Calculated properties

Experimentally, FeS2 (Pnnm) has a heat capacity of 62 J/(mol K) (marcasite) and a standard entropy of 53.87 J/(mol K) (marcasite, 298 K). Experimentally, FeS2 (Pa-3) has a linear thermal expansion coefficient of 9.25 10⁻⁶/K (283 to 338 K, precision X-ray powder diffraction) and a Grüneisen parameter of 1.47 (298 K, from measured expansion, compressibility, heat capacity). PBEsol predicts that marcasite FeS2 has a lowest Γ-point phonon frequency excluding acoustic modes (imaginary reported as negative) of 210.6 1/cm, a mean linear expansion coefficient α at 300 K of 7.068 ppm/K, a Grüneisen γ(300 K) of 1.432, a heat capacity at 300 K under constant pressure of 60.84 J/(mol K) and a standard entropy at 298.15 K of 50.46 J/(mol K).